Q: What does DFT (LDA) give for a nanosheet of Ga6Te2SSe3 (remark: doubtful)?
A: The electron affinity is 4.21 eV.

Task: estimate the DFT (LDA) result for FeSi-type ruthenium monosilicide in #198.
Answer: calculated smallest direct gap 0.327 eV
In the lab, it shows a band gap of 0.31 eV (activated resistivity).

Q: What does DFT (r2SCAN) give for Na2Ni3In7 in P-3m1?
A: The density is 6.52 g/cm³, the energy above competing phases is 36 meV/atom, the cohesive energy is 2.93 eV/atom and the states at Fermi level is 0.41 per eV per atom.

Q: What does anisotropic Eliashberg theory in PBEsol give for Mo3Re in #166?
A: The superconducting temperature by anisotropic Eliashberg theory is 12.9 K.
Experimentally, Mo0.75Re0.25 (alloy, Im-3m) has a superconducting temperature of 10.5 K.

Task: estimate the DFT (PBE) result for a (10-2)-oriented surface of Cu3Sb4S8 in #6.
Answer: surface energy 0.22 J/m2

Q: What does phonons alone in PBEsol, at 300 K give for Mg6RhCd2 in #189?
A: The mean free path of electrons at 300 K is 13.9 nm.

Q: What does DFT (r2SCAN) give for Li9NS3 in #221?
A: The formation energy is -1.18 eV/atom.

Q: What does DFT (PBE) give for m-Ni4B3?
A: The bulk modulus is 219 GPa.

Q: What does DFT (r2SCAN) give for yttrium oxysulphide in #62?
A: The formation energy is -3.42 eV/atom.

Task: estimate the DFT (r2SCAN) result for Ca2BN2Cl in R-3m (gap: own, wavelength: 589, thickness: 500).
Answer: birefringence at 589 nm 0.188 and Abbe number 25.5

Task: estimate the DFT (r2SCAN) result for BiHg2F5 in #26.
Answer: volume 18.7 Å³/atom

Task: estimate the PET-OMAD-S (machine-learned potential) result for rock-salt yttrium mononitride in #225.
Answer: longitudinal speed of sound in a polycrystal 7.301 km/s, transverse speed of sound in a polycrystal 4.505 km/s and elastic Debye temperature 609.5 K

Q: What does DFT (PBEsol) give for NaInSe2 in #166 (-1.2% (0001) biaxial strain)?
A: The elastic constant C33 is 65.81 GPa, the elastic constant C44 is 23.44 GPa, the energy relative to the unstrained cell is 2.638 meV/atom, the mean in-plane stress, positive in tension is -1.291 GPa, the Poisson's ratio (Hill average) is 0.256 and the longitudinal speed of sound in a polycrystal is 3.928 km/s.

Task: estimate the DFT (PBEsol) result for CsKCl2 in P4/mmm.
Answer: shear modulus (Hill average) 7.65 GPa, Young's modulus (Hill average) 19.80 GPa, highest zone-centre vibration of the computed cell 144.9 cm⁻¹, energy of mixing from KCl and CsCl in the Fm-3m structure 37.55 meV/atom, Poisson's ratio (Hill average) 0.294 and longitudinal speed of sound in a polycrystal 3.088 km/s

Q: What does an optimally tuned hybrid (PBE-based) give for cristobalite-type boron arsenate?
A: The tuned share of exact exchange at short range is 32.6 % and the spread of the Wannier function that it's tuned on is 1.75 Å².

Q: What does DFT (r2SCAN) give for BaNbO2N in #144?
A: The density is 6.45 g/cm³, the energy above competing phases is -48 meV/atom and the cohesive energy is 6.33 eV/atom.

Q: What does r2SCAN+rVV10, for its lowest face give for Y2Ni2I in P-6m2?
A: The surface energy is 0.59 J/m² and the work function is 3.78 eV.

Task: estimate the DFT (PBE) result for orthorhombic manganese phosphide in #62.
Answer: volume 11.9 Å³/atom
When MnP (Pnma) is measured, the volume is 12.34 Å³/atom (diffraction).

Task: estimate the G0W0 from r2SCAN (with r2SCAN's spin-orbit coupling added) result for KZnP in #194.
Answer: calculated least direct gap by G0W0 with spin-orbit coupling 1.98 eV and calculated excess of the least direct gap over the band gap by G0W0 with spin-orbit coupling 0.00 eV

Task: estimate the DFT (r2SCAN) result for Sr2ScVO6 in R32.
Answer: volume 12.3 Å³/atom

Task: estimate the VASP (mBJ) result for 1.05 µm of Al3GaAs3P, doped to 1e15 cm⁻³.
Answer: breakdown voltage 56.0 V and field at which holes ionise 10⁴ times per cm 0.603 MV/cm

Q: What does DFT (PBEsol) give for TiRuNiSi2 in I-4m2?
A: The formation energy is -0.62 eV/atom.

Task: estimate the DFT (PBEsol) result for fcc Ca in Fm-3m.
Answer: Poisson's ratio (Hill average) 0.305, longitudinal speed of sound in a polycrystal 4.192 km/s, transverse speed of sound in a polycrystal 2.219 km/s and elastic Debye temperature 214.8 K
In the lab, it shows a Poisson's ratio of 0.31 (fcc, polycrystal, derived from measured elastic moduli), a longitudinal speed of sound of 4180 m/s, or 4.18 km/s (α (Cu type, fcc)), a transverse speed of sound of 2210 m/s (fcc (A1), 348 K) and a Debye temperature of 230 K (compiled low-temperature limit).

Task: estimate the DFT (PBEsol) result for ZnCd3O4 in #221.
Answer: calculated band gap 0.00 eV
When ZnCd3O4 (alloy, Fm-3m) is measured, the optical gap is 2.8 eV.